Fe5Si3 in P6_3/mcm by DFT (r2SCAN) (remark: In frozen waves, with the same functional and other k-points, the mode nearest to the one at 12i cm⁻¹ lies at 99, so that frequency is doubtful) → pressure derivative of the highest mode frequency 4.7 cm-1/GPa, −∂ln ν/∂ln V for the topmost phonon mode 1.80, minimum mode Grüneisen parameter for frequencies at or above 50 cm-1 1.1, B_0 182 GPa; vs expt.: bulk modulus = 172 GPa (Synchrotron XRD to 96 GPa)
MgIn2Ga in R-3m by DFT (r2SCAN) → ρ 5.30 g/cm^3, decomposition energy (negative if stable) 60 meV per atom, cohesive energy 2.39 eV atom⁻¹, electronic DOS g(E_F) 0.31 per eV per atom
Sc3ZnGa2 in P4/mmm by DFT (PBEsol) → lowest q = 0 optical phonon frequency ν_opt (minus sign if imaginary) 108.1 cm^-1
BiZrS2 in R-3m by DFT (r2SCAN) → density of electronic states at ε_F 0.48 per eV per atom
Fm-3m NaI(100) on F-43m YNiBi(100) by r2SCAN+rVV10 with HSE06 band edges → valence band offset E_v(film) − E_v(substrate) -3.80 eV, conduction band offset E_c(film) − E_c(substrate) 0.452 eV
RbScPo2 in R-3m by hybrid DFT (HSE06) → calculated E_g 1.38 eV
CsAgF2 in R-3m, on the lattice of RbAgF2 by DFT (PBEsol) → lowest q = 0 optical phonon frequency ν_opt (minus sign if imaginary) 70.50 cm^-1, average ε_∞ 2.651, n_avg (long-wavelength limit, mean over directions) 1.628, refractive index difference n_e − n_o -0.017
Mg2HgZnTe3Se in Pm by DFT (PBEsol) (remark: doubtful) → total (electronic + ionic) dielectric constant 12.0
BaVS3, (110) film, about 11 Å thick, with Te for the outermost S by DFT (r2SCAN) (remark: doubtful) → electron work function 4.15 eV
Cd0.75Fe0.25Se in P6_3mc, random substitutional alloy by r2SCAN+rVV10 → E_mix 13.6 meV per atom, interaction parameter Ω 0.145 eV per shared site, ρ 5.49 g/cm^3
GeH2ClI in Pna2_1, at 2 GPa by r2SCAN0 → calculated smallest valence-to-conduction band gap at the same k-point 5.356 eV
NiAlON in P4/nmm by DFT (r2SCAN) → Bader partial charge averaged over Ni sites 0.82 e, Bader partial charge averaged over Al sites 2.54 e, Bader partial charge averaged over O sites -1.76 e, Bader partial charge averaged over N sites -1.61 e
BaMgSbF in P4/nmm by GW (G0W0@r2SCAN) → calculated E_g 2.24 eV
CsMo3Se3 in P6_3/m by HSE06 + SOC → undoped thermopower S at 300 K with relaxation time inversely proportional to the DOS -2 μV K⁻¹, undoped thermopower S at 600 K with relaxation time inversely proportional to the DOS -5 μV K⁻¹, undoped thermopower S at 900 K with relaxation time inversely proportional to the DOS -4 μV K⁻¹
ZrSiO4 in I4_1/amd, N-Al pair (N_O–Al_Si) by hybrid DFT (HSE06) (remark: Al_Si–N_O(+4) has rearranged away from the named sites) → charge-state transition level (4+/3+) referenced to the VBM 1.42 eV, charge-state transition level (4+/3+) under the CBM 5.03 eV
P63/mmc Be(10-10) on I4/mmm Ca4As2O(001), fit 2 by r2SCAN+rVV10 with HSE06 band edges (remark: this method failed a lab check: a barrier's change between two metals on one substrate) → n-type SBH 0.783 eV, p-type SBH 1.08 eV
K2Mg2SbAs in P4mm by r2SCAN+rVV10 → ΔH_f -0.78 eV atom⁻¹
Ag3PS4 in Pmn21 by r2SCAN + SOC → intrinsic conductivity per unit relaxation time (σ/τ) at T = 900 K 0.00043 ×10¹⁸ per Ω m s
gold(III) oxide (100) covered by tin(100) by r2SCAN+rVV10 (remark: this method failed a lab check: work of separation) → ideal work of separation 3.24 J/m²
PbBiInCl6 in P-31c by r2SCAN+rVV10 → d_NN(Bi–Cl) 2.72 angstrom, d_NN(Pb–Cl) 2.90 angstrom, d_NN(In–Cl) 3.12 angstrom
Rb2Si4O9 in P6_3/m, valence-band holes by r2SCAN + SOC → S (300 K, doping 1e+18 cm⁻³) 701 μV K⁻¹, S (300 K, doping 1e+19 cm⁻³) 503 μV K⁻¹, S (300 K, doping 1e+20 cm⁻³) 306 μV K⁻¹, S (300 K, doping 1e+21 cm⁻³) 125 μV K⁻¹
Ag2Pb3Bi7Cu3S16 in P21/m by DFT (r2SCAN) → Bader partial charge averaged over Ag sites 0.43 e, Bader partial charge averaged over Pb sites 1.08 e, Bader partial charge averaged over Bi sites 1.33 e, Bader partial charge averaged over Cu sites 0.48 e, Bader partial charge averaged over S sites -0.93 e
(0001)-oriented NdPa2O6 surface in P-3m1 by r2SCAN+rVV10 → electron work function 2.52 eV
MgAl2Te2Se2 in C2 by r2SCAN+rVV10 → Bader partial charge averaged over Mg sites 1.63 e, Bader partial charge averaged over Al sites 2.12 e, Bader partial charge averaged over Te sites -1.40 e, Bader partial charge averaged over Se sites -1.53 e